Q: What does r2SCAN give for C3N4 (space group I-42m) (remark: without LO-TO splitting)?
A: The top optical phonon is 1244 cm⁻¹.

Task: estimate the r2SCAN result for NaBaIrH₆ (space group #216) (remark: without LO-TO splitting).
Answer: top optical phonon 2039 cm⁻¹

Q: What does PET-OMat-S (machine-learned potential) give for WMo₂Pt (space group #123) (remark: without LO-TO splitting)?
A: The top optical phonon is 212 cm⁻¹.

Task: estimate the r²SCAN+rVV10 result for K₄ZnP₂ (space group #166) (remark: without LO-TO splitting).
Answer: top optical phonon 422 cm⁻¹
In the lab, it shows a highest zone-centre phonon of 415 cm⁻¹ (powder, far-infrared absorption).

Task: estimate the r2SCAN result for Li₂O₂ (space group #62) (remark: without LO-TO splitting).
Answer: top optical phonon 873 cm⁻¹
In experiments on Li2O2 (P63/mmc), the highest zone-centre phonon is 790 cm⁻¹ (powder, Raman).

Q: What does r2SCAN give for NaPF6 (space group R-3m) (remark: without LO-TO splitting)?
A: The top optical phonon is 815 cm⁻¹.

Task: estimate the PBEsol result for CoPtNiAl3 (space group P4mm) (remark: without LO-TO splitting).
Answer: top optical phonon 367 cm⁻¹

Q: What does r²SCAN+rVV10 give for KNbB2O6 (space group Pna21) (remark: without LO-TO splitting)?
A: The top optical phonon is 1516 cm⁻¹.

Task: estimate the PBEsol result for AlB2-type ScB2 (space group P6/mmm) (at 10 GPa) (remark: without LO-TO splitting).
Answer: top optical phonon 822 cm⁻¹

Task: estimate the PET-MAD-S 1.6 (machine-learned potential) result for BeSnS₂ (space group #156) (remark: without LO-TO splitting).
Answer: top optical phonon 616 cm⁻¹

Q: What does PBEsol give for Cs₂TiCl₆ (space group #225) (ε_biax = +0.8% in the (001) plane) (remark: without LO-TO splitting)?
A: The top optical phonon is 328 cm⁻¹.

Q: What does PBEsol give for tetragonal PbTiO₃ (remark: without LO-TO splitting)?
A: The top optical phonon is 675 cm⁻¹.
Experiment gives PbTiO3 (P4mm) a highest zone-centre phonon of 626.8 cm⁻¹ (tetragonal perovskite, ceramic, 300 K, unpolarised Raman).

Q: What does PET-OMat-S (machine-learned potential) give for NbTaW2 (space group Cmm2) (remark: without LO-TO splitting)?
A: The top optical phonon is 202 cm⁻¹.

Task: estimate the MACE-MPA-0 (machine-learned potential) result for rocksalt ScAs (space group #225) (ε_biax = -2.4% in the (001) plane) (remark: without LO-TO splitting).
Answer: top optical phonon 261 cm⁻¹

Q: What does PBEsol give for MgBe2N2 (space group P-3m1) (remark: without LO-TO splitting)?
A: The top optical phonon is 787 cm⁻¹.

Task: estimate the PBEsol result for rock-salt AgCl (space group Fm-3m) (remark: without LO-TO splitting).
Answer: top optical phonon 117 cm⁻¹
In experiments on it, the highest zone-centre phonon is 119 cm⁻¹ (25 K, far-infrared reflection).

Q: What does r2SCAN give for SrMg2Ga2N4 (space group Cm) (remark: without LO-TO splitting)?
A: The top optical phonon is 724 cm⁻¹.

Q: What does PBEsol give for B1 BaSe (at p = 6 GPa) (remark: without LO-TO splitting)?
A: The top optical phonon is 134 cm⁻¹.
In experiments on BaSe (Fm-3m) at ambient pressure, the highest zone-centre phonon is 100 cm⁻¹ (infrared reflection TO mode).

Q: What does PBEsol give for cubic TaC (at p = 16 GPa) (remark: without LO-TO splitting)?
A: The top optical phonon is 609 cm⁻¹.

Q: What does PBEsol give for NbSe (space group Pm-3m) (remark: without LO-TO splitting)?
A: The top optical phonon is 301 cm⁻¹.

Task: estimate the r2SCAN result for α-Ti (space group #194) (ε_biax = +0.8% in the (0001) plane) (remark: without LO-TO splitting).
Answer: top optical phonon 175 cm⁻¹

Task: estimate the r²SCAN+rVV10 result for KBi(IO₃)₄ (space group #9) (remark: without LO-TO splitting).
Answer: top optical phonon 812 cm⁻¹

Q: What does PBE give for α-CaF₂ (at p = 4 GPa) (remark: without LO-TO splitting)?
A: The top optical phonon is 329 cm⁻¹.
Experiment gives CaF2 (fluorite, Fm-3m) at ambient pressure a highest zone-centre phonon of 320 cm⁻¹ (Raman spectroscopy).

Task: estimate the r²SCAN+rVV10 result for RbPb₂Br₅ (space group #140) (remark: without LO-TO splitting).
Answer: top optical phonon 147 cm⁻¹